{"compound": "Y6Fe2Zn", "space_group": "Immm", "method": "r2SCAN meta-GGA", "atomic volume [Å^3/atom]": 25.5}
{"compound": "film of NdNbO4(22-1) on ZrSe2(0001)", "method": "r²SCAN+rVV10", "interface separation energy [J m⁻²]": 0.65, "shortest distance across the interface [Å]": 2.06, "dipole-induced potential shift at the interface [eV]": -0.37}
{"compound": "Zn2MoO4(TeO3)", "space_group": "P21, No. 4", "system": "(1 0 1)-oriented surface, terminated by O over OTe, MoO, 2 O, ZnO2 and Zn, from the bulk band edges", "method": "r2SCAN meta-GGA", "surface IP [eV]": 7.77}
{"compound": "rocksalt erbium antimonide", "space_group": "Fm-3m, No. 225", "method": "r²SCAN+rVV10", "atomic volume [Å^3/atom]": 28.5, "expt.": "volume 28.46 Å³/atom (diffraction)"}